{"formula": "Ga2Te3", "sg": "Cc", "xc": "DFT-r2SCAN", "computed least direct gap [eV]": 1.20}
{"formula": "Mn₂ScO₅(OH)", "sg": "Cm", "xc": "DFT-r2SCAN", "computed least direct gap [eV]": 2.31}
{"formula": "AgBi₃Te₃S₂", "sg": "R3m", "xc": "DFT-PBE", "computed least direct gap [eV]": 0.32}
{"formula": "CsBS₂", "sg": "I4/mcm", "xc": "DFT-r2SCAN", "computed least direct gap [eV]": 3.96}
{"formula": "BeHF₃", "sg": "Pnma", "xc": "DFT-PBE", "computed least direct gap [eV]": 7.76}
{"formula": "Bi2IBr", "sg": "C2/m", "xc": "DFT-HSE06", "computed least direct gap [eV]": 1.05, "experimental value": "BiBr0.5I0.5 (alloy, C2/m): band gap = 0.1 eV (77 K, laser ARPES on cleaved)"}
{"formula": "lead cadmium iodide Pb₃CdI₈", "sg": "R-3m", "xc": "DFT-HSE06", "computed least direct gap [eV]": 2.92}
{"formula": "InVO₄-V", "xc": "DFT-HSE06", "computed least direct gap [eV]": 3.04}
{"formula": "Ba2CuScO4", "sg": "P4/mmm", "xc": "DFT-r2SCAN", "computed least direct gap [eV]": 2.44}
{"formula": "Sr₃TeS₂", "sg": "P-3m1", "xc": "DFT-HSE06", "computed least direct gap [eV]": 3.02}
{"formula": "chalcopyrite CuGaSe₂", "xc": "r2SCANh", "computed least direct gap [eV]": 1.27, "density [g/cm³]": 5.56, "experimental value": "band gap = 1.71 eV (chalcopyrite), density = 5.56 g/cm³ (chalcopyrite)"}
{"formula": "MnFeO2", "sg": "P4/mmm", "xc": "r2SCAN+U", "computed least direct gap [eV]": 1.88}